DFT results

At the DFT-r2SCAN level, ordered Sr0.5Ca0.5Ru2As2 (space group Cmmm) shows a formation energy from the elements of -0.74 eV atom⁻¹.

According to r2SCAN+rVV10, BaNO2Ta (space group Cmcm) has a calculated bandgap energy of 1.29 eV. In experiments on BaNO2Ta (cubic perovskite, Pm-3m), the band gap is 1.8 eV (powder, diffuse reflectance).

At the DFT-r2SCAN level, Hf2Mn3Ga (space group R-3m) shows a mean atomic volume of 16.2 A^3/atom.

According to DFT-r2SCAN, HfPt2Sc3 (space group Pmc21) has a ⟨ε2^inter⟩ (800–2500 nm) of 27.

At the r2SCAN+rVV10 level, the MnNiSi2Ti2 (11-2) surface (space group P21/m) shows a surface energy of 2.48 J m-2.

According to DFT-PBEsol, Be4CuMg (space group F-43m) has a room-temperature resistivity of 12.4 μΩ-cm.

At the PET-MAD-S 1.6 (machine-learned potential) level, ScW10Y (space group C2/m) shows a formation energy from the elements of 0.18 eV atom⁻¹.

According to DFT-r2SCAN, HLaMgSi (space group P4/nmm) has a 1s-projected electron count per H site in the occupied bands of 1.1 and a DOS-weighted average of E − EF over occupied H 1s states of -4.62 eV.